Simulation summary

HSE06 + SOC predicts that hole carriers in orthorhombic CaTi$_2$SnO$_6$ [#38] has a Seebeck coefficient at 900 K (doping 1e+18 per cm³) of 702 μV/K, a Seebeck coefficient at 900 K (doping 1e+19 per cm³) of 503 μV/K, a Seebeck coefficient at 900 K (doping 1e+20 per cm³) of 307 μV/K and a Seebeck coefficient at 900 K (doping 1e+21 per cm³) of 129 μV/K.

r2SCAN+rVV10 predicts that BaAsSe2F [P-1] has an exfoliation energy of 17.5 meV/Å², an exfoliation energy of 34 meV/atom, a layer ionisation energy of 6.01 eV and a layer electron affinity of 4.16 eV.

r2SCAN gives LaMg4Zn [P-62m] a states at the Fermi level of 0.38 per eV per atom.

r2SCAN+rVV10 gives Li2Pb3CeSe6 [C2/m] a field gradient Vzz (Li) of -0.015 ×10²¹ V/m², a field gradient's asymmetry (Li) of 0.51, a quadrupole coupling size (Li) of 0.015 MHz and a highest NQR line (Li) of 0.008 MHz.

r2SCAN+rVV10 gives tetragonal ZrGeTe [#129] a density of 7.42 g/cm³, an energy above competing phases of -48 meV/atom, a cohesive energy of 5.07 eV/atom and a states at Fermi level of 0.15 per eV per atom. When ZrGeTe (P4/nmm) is measured, the density is 7.51 g/cm³ (tetragonal, directly measured, not X-ray).

r2SCAN+U gives the (100) surface of GaCrTeO6 [P42nm] (ending in 3 O over GaCrTe) a filled surface states above valence top of 0.93 eV, an empty surface states below conduction bottom of 0.25 eV and a tensile surface stress averaged over directions of 1.4 N/m.

r2SCAN predicts that monoclinic CrFe$_5$Ni$_6$ [#12] has a magnetisation of 1.28 T and a spin polarisation at Fermi level of -36 %.

r2SCAN+rVV10 predicts that orthorhombic CsLaMnS$_3$ [#63] has a largest spin moment within a sphere of 4.04 μB.

r2SCAN shifted to the HSE06 gap gives cubic Fr$_3$CrH$_6$ [#225] a refractive index at long wavelengths of 1.82, an electronic permittivity of 3.33, a refractive index at 589 nm of 1.87, a Abbe number of 27, an onset of direct absorption at 1 per μm of 4.45 eV and a calculated onset above band gap of 0.34 eV.

r2SCAN predicts that a-W$_{64}$B$_{36}$ (remark: a learned potential made the glass) has a density of 16.039 g/cm³, a mean coordination of 11.487, a mean bond length of 2.615 Å and a formation energy of 0.059 eV/atom.

r2SCAN+rVV10 gives orthorhombic ScGeTe$_4$ [#36] a resistivity times mean free path along worst axis of 211 ×10⁻¹⁶ Ω m².

r2SCAN gives monoclinic Sr$_2$Si$_5$N$_8$ [#9] a density of 3.80 g/cm³, an energy above competing phases of 10 meV/atom and a cohesive energy of 5.73 eV/atom.

r2SCAN predicts that orthorhombic Mg$_2$AgGa$_3$ [#25] has a unscreened plasma energy of free electrons of 7.76 eV, a least unscreened plasma energy over polarisations of 5.75 eV, a lowest plasmon of 12.43 eV, a plasmonic quality −ε1/ε2 at 633 nm of 0.72, a sunlight absorbed by an opaque piece of 21 % and a daylight through a 10 nm film of 12 %.

PBEsol predicts that orthorhombic strontium metaborate [#66] has a lowest optical phonon at the zone centre (negative if imaginary) of 45.54 cm⁻¹, a mean electronic relative permittivity of 2.922 and a long-wavelength refractive index (mean over directions) of 1.709. In the lab, SrB2O4 (Pbcn) shows a refractive index of 1.65 (powder, at 589 nm, middle principal value, grain immersion).

r2SCAN gives tetragonal La$_2$CoIr$_3$Ge$_4$ [#115] a quadrupole coupling size (Co) of 20.1 MHz and a highest NQR line (Co) of 4.30 MHz.

PBEsol predicts that the (1 0 0) surface of tetragonal CaPd$_2$In$_7$ [#139] (6.9 Å thin film) has a surface energy of 0.84 J/m2.

PBEsol predicts that trigonal MgLu$_2$C$_2$ [#164] (remark: without LO-TO splitting) has a highest zone-center phonon frequency of 468 cm-1.

HSE06 predicts that 6H-perovskite Ba$_3$ZrIr$_2$O$_9$ has an electronic permittivity of 5.55, a refractive index of 2.36, a birefringence of 0.405, a reflectance below the gap of 0.163 and an electronic polarisability of 30.1 Å³ per formula unit.

r2SCAN predicts that Zn3Ga2Cr12S24 [I-4m2] has a rms displacement at 298 K (S, c) of 0.079 Å and a rms displacement at 298 K (S, perpendicular to c) of 0.078 Å.

rMS-RPBEl gives orthorhombic FeMn$_3$B$_2$ [#42] ((001) biaxial strain, ε = -1%) a density of states within about 0.2 eV of the Fermi level of 0.830 states/eV per atom, an energy relative to the unstrained cell of 2.574 meV/atom and a mean in-plane stress, positive in tension of -5.066 GPa.

r2SCAN+rVV10 predicts that tetragonal Bi$_2$O$_2$Te(112) on a rhombohedral RbNdS$_2$(0001) substrate has a work of separation of 0.45 J/m², a shortest distance across of 2.71 Å and an interface dipole of 2.68 eV.

r2SCAN gives rhombohedral PdVS$_2$ [#166] a unscreened plasma energy of free electrons of 2.81 eV, a lowest plasmon of 21.68 eV, a sunlight absorbed by an opaque piece of 49 %, a daylight through a 10 nm film of 34 % and a mean interband ε2 from 800 to 2500 nm of 31.

r2SCAN+rVV10 gives hexagonal Ho(10-10) on a SiO$_2$(101) (P4$_3$2$_1$2) substrate a shortest distance across of 2.06 Å.

r2SCAN+U gives monoclinic Cu$_3$Mn$_3$Te$_2$O$_{16}$ [#8] a nearest neighbours (Cu–O) of 1.85 Å, a nearest neighbours (Mn–O) of 1.86 Å and a nearest neighbours (Te–O) of 1.87 Å.